Computed values

When CaGeIrO5 [#15] is calculated with r²SCAN, the E_form is -1.89 eV per atom.
We ran r2SCANh on Ba12Sr4ZrTi15O48 [#160] and found that its E_form is -3.45 eV per atom.
When CsCl-type ScAu is calculated with MACE-MPA-0 (a learned potential that was trained on PBE), at its own relaxed structure and not DFT's, the E_form is -0.80 eV per atom. Measurements on ScAu (Pm-3m) find a formation enthalpy of -152 kJ/mol, or -0.789 eV/atom.
When GaFeN8 [P-1] is calculated with LDA (remark: doubtful: it includes the strain energy of another functional's geometry), the E_form is 0.08 eV per atom.
When the Mn-Co-Rh compound Mn2CoRh9 [#123] is calculated with r²SCAN, the E_form is -0.14 eV per atom.
We ran r²SCAN on BaPd3Sn [Imma] and found that its E_form is -0.63 eV per atom.
When chromium tin oxide (CrSn2O6) [#136] is calculated with LAK (remark: doubtful: it includes the strain energy of another functional's geometry), the E_form is -2.03 eV per atom.
When Si6CGe5 [C2] is calculated with PET-OMAD-S (machine-learned potential), the E_form is 0.08 eV per atom.